First-principles data

Task: estimate the r2SCAN0 result for monoclinic Ba<sub>2</sub>O(SO<sub>4</sub>) (space group C2/m).
Answer: static relative permittivity 10.4

Task: estimate the PBEsol result for trigonal SrPtWO<sub>6</sub> (space group P312) (cell parameters taken from BaPtWO<sub>6</sub>).
Answer: static relative permittivity 17.3

Q: What does r2SCAN+U and HSE06 give for Mg4MnO5 (space group C2/m)?
A: The static relative permittivity is 11.6.

Q: What does r²SCAN give for monoclinic MgCdS<sub>2</sub> (space group Cm)?
A: The static relative permittivity is 7.5.

Task: estimate the PBE0 result for manganocolumbite (MnNb<sub>2</sub>O<sub>6</sub>).
Answer: static relative permittivity 23.2
Experiment gives it a static permittivity of 20.9 (ceramic, at 6.8 GHz).

Q: What does r²SCAN give for triclinic Sc<sub>4</sub>Hf<sub>3</sub>O<sub>12</sub> (space group P-1)?
A: The static relative permittivity is 23.6.

Task: estimate the r2SCAN+U and HSE06 result for rhombohedral Ba<sub>6</sub>Mn<sub>5</sub>O<sub>15</sub> (space group R32).
Answer: static relative permittivity 16.7

Q: What does r2SCAN and HSE06 give for orthorhombic Cu<sub>2</sub>MgF<sub>6</sub> (space group Pnnm)?
A: The static relative permittivity is 5.7.

Q: What does r²SCAN give for monoclinic Ba<sub>3</sub>PtAl<sub>10</sub>O<sub>20</sub> (space group C2/m)?
A: The static relative permittivity is 9.9.

Task: estimate the PBEsol result for trigonal Cs<sub>2</sub>KBr<sub>3</sub> (space group P-3m1).
Answer: static relative permittivity 5.7

Task: estimate the r2SCAN+D3(BJ) result for orthorhombic RbBeCl<sub>3</sub> (space group Cmc2<sub>1</sub>).
Answer: static relative permittivity 5.2

Task: estimate the r²SCAN result for cubic diamond (C).
Answer: static relative permittivity 5.8
As measured, it has a static permittivity of 5.5 (diamond).

Q: What does r2SCAN+U and HSE06 give for ZnCoCr4O8 (space group F-43m)?
A: The static relative permittivity is 9.3.

Q: What does r²SCAN give for triclinic Li<sub>2</sub>W<sub>2</sub>O<sub>7</sub> (space group P-1)?
A: The static relative permittivity is 9.3.
Experimentally, it has a static permittivity of 12.2 (polycrystal, 94.1% dense, microwave measurement at 9.8 GHz).

Q: What does r2SCAN+U and HSE06 give for Ba4SrMn2O9 (space group P321)?
A: The static relative permittivity is 15.9.

Q: What does r²SCAN give for CaHPO4 (space group P1)?
A: The static relative permittivity is 8.2.

Task: estimate the r2SCAN and r2SCAN+rVV10 result for Na2Ga2GeSe6 (space group Fdd2).
Answer: static relative permittivity 9.1

Task: estimate the r2SCAN and r2SCAN+rVV10 result for K3MoO(SH)S3 (space group Pmn21).
Answer: static relative permittivity 6.2

Task: estimate the r²SCAN result for monoclinic Ta<sub>2</sub>Mo<sub>2</sub>O<sub>11</sub> (space group C2/m).
Answer: static relative permittivity 20.8

Task: estimate the r²SCAN result for LaAgNb2O7 (space group I-4m2).
Answer: static relative permittivity 69.3

Task: estimate the PBEsol result for Li5PS (space group P4/mmm) (+1.6% uniaxial strain along [001]).
Answer: static relative permittivity 14.6

Task: estimate the r²SCAN result for Cu3VSe2S2 (space group Cmm2).
Answer: static relative permittivity 7.7

Q: What does r2SCAN+U, with HSE06's ε∞ give for monoclinic SrFeSbO<sub>5</sub> (space group C2/c)?
A: The static relative permittivity is 11.3.

Task: estimate the r²SCAN result for rhombohedral Ba<sub>4</sub>TeSe<sub>3</sub> (space group R-3m).
Answer: static relative permittivity 12.2